H5C3SN (C2/c, 80 atoms per cell, 293 K, diffraction) by measurement -> unit cell volume 823.2 Å³
NbCl3O (P-421m, Z = 4, diffraction) by measurement -> unit cell volume 468.7 Å³
Mn5Ge3 (hexagonal, P63/mcm, 16 atoms per cell) by measurement -> unit cell volume 225.8 Å³
LaCrO3 (Pm-3m, 5 atoms per cell, diffraction) by measurement -> unit cell volume 59.32 Å³
RbHgF3 (Pm-3m, 5 atoms per cell, diffraction) by measurement -> unit cell volume 89.31 Å³
CaPtF6 (LiSbF6 type, R-3, hexagonal axes, 24 atoms per cell, powder) by measurement -> unit cell volume 352.8 Å³
C11H11NO5Sr (P31, Z = 3, 293 K, diffraction) by measurement -> unit cell volume 961.3 Å³
CsCaCO3F (P-62m, 21 atoms per cell) by measurement -> unit cell volume 340.1 Å³